Ni20Sn3B6 (Fm-3m) by r2SCAN -> shear modulus 84 GPa, Young's modulus 224 GPa
calcium tungsten oxide (P2/c) by r2SCAN -> shear modulus 36 GPa, Young's modulus 95 GPa; vs lab value: CaWO4 (I41/a): Young's modulus 96 GPa; CaWO4 (tetragonal, I41/a): shear modulus 37.18 GPa (295 K, Hill average of measured adiabatic single-crystal elastic constants)
In5Ru2Y4 (P2/m) by r2SCAN -> shear modulus 21.9 GPa, Young's modulus 58.8 GPa, Poisson ratio 0.34, density 7.08 g/cm³, hydrostatic bulk modulus 56.6 GPa, universal anisotropy index 5.3
V3InO9 (C2/c) by r²SCAN+U -> shear modulus 21 GPa, Young's modulus 52 GPa
SnPt12Y3 (P4/mmm) by r2SCAN -> shear modulus 71.4 GPa, Young's modulus 191 GPa, Poisson ratio 0.34, density 16.7 g/cm³, hydrostatic bulk modulus 194 GPa, universal anisotropy index 0.32
Sc2MgAu (P4/mmm) by r2SCAN -> shear modulus 52.7 GPa, Young's modulus 130 GPa, Poisson ratio 0.23, density 6.35 g/cm³, hydrostatic bulk modulus 81.6 GPa, universal anisotropy index 0.74
Nb6Fe7Al16 (Fm-3m) by r2SCAN -> shear modulus 95 GPa, Young's modulus 233 GPa
HfPd2Bi (P4/mmm) by r2SCAN -> shear modulus 33.5 GPa, Young's modulus 91.8 GPa, Poisson ratio 0.37, density 12.7 g/cm³, hydrostatic bulk modulus 115 GPa, universal anisotropy index 0.65
α-tellurium(IV) oxide (P4_12_12) by r2SCAN -> shear modulus 20.4 GPa, Young's modulus 52.2 GPa, Poisson ratio 0.28, density 5.86 g/cm³, hydrostatic bulk modulus 39.9 GPa, universal anisotropy index 9.3; vs lab value: shear modulus 20.42 GPa (tetragonal, 293 K, Hill average from single-crystal constants, ultrasonic pulse), Young's modulus 45 GPa, Poisson's ratio 0.33, density 5.99 g/cm³ (tetragonal 422), bulk modulus 45.3 GPa (single crystal, 303 K, resonant ultrasound spectroscopy)
InPtRhHf (I-4m2) by r2SCAN -> shear modulus 71.1 GPa, Young's modulus 190 GPa, Poisson ratio 0.33, density 14.4 g/cm³, hydrostatic bulk modulus 190 GPa, universal anisotropy index 0.91
In3ScTe6 (R3) by r²SCAN+rVV10 -> shear modulus 14 GPa, Young's modulus 39 GPa
BeAg11Mg4 (Amm2) by r2SCAN -> shear modulus 22 GPa, Young's modulus 61 GPa
tau-Co20Ti3B6 by r2SCAN -> shear modulus 121 GPa, Young's modulus 310 GPa
FeSi3 (P2_1/m) by r2SCAN -> shear modulus 106 GPa, Young's modulus 260 GPa, Poisson ratio 0.22, density 4.27 g/cm³, hydrostatic bulk modulus 153 GPa, universal anisotropy index 0.34
B2PS (P-3m1) by r2SCAN -> shear modulus 46 GPa, Young's modulus 109 GPa
InBi3Ag4S8 (R-3m) by r2SCAN -> shear modulus 14.5 GPa, Young's modulus 40.6 GPa, Poisson ratio 0.40, density 6.84 g/cm³, hydrostatic bulk modulus 67.4 GPa, universal anisotropy index 3.1
Ir4La2Ge3P (P-4m2) by r2SCAN -> shear modulus 69.1 GPa, Young's modulus 182 GPa, Poisson ratio 0.32, density 11.7 g/cm³, hydrostatic bulk modulus 166 GPa, universal anisotropy index 0.03
Pd5Mg2Te (Pbam) by r2SCAN -> shear modulus 30 GPa, Young's modulus 84 GPa
Rh4MgY5 (P4/mmm) by r2SCAN -> shear modulus 30.2 GPa, Young's modulus 80.6 GPa, Poisson ratio 0.34, density 6.80 g/cm³, hydrostatic bulk modulus 78.4 GPa, universal anisotropy index 0.31
ordered Hf0.5Zr0.5O2 (I-4m2) by r2SCAN -> shear modulus 45 GPa, Young's modulus 124 GPa
Lu5Si3 (P6_3/mcm) by r2SCAN -> shear modulus 68 GPa, Young's modulus 162 GPa
Pd5CoP (P4/mmm) by r2SCAN -> shear modulus 64.3 GPa, Young's modulus 172 GPa, Poisson ratio 0.34, density 10.1 g/cm³, hydrostatic bulk modulus 179 GPa, universal anisotropy index 0.44
RuMg3 (Pmmn) by r2SCAN -> shear modulus 35.4 GPa, Young's modulus 92.6 GPa, Poisson ratio 0.31, density 4.20 g/cm³, hydrostatic bulk modulus 79.5 GPa, universal anisotropy index 1.1
Ba2Te (Pnma) by r2SCAN -> shear modulus 8 GPa, Young's modulus 20 GPa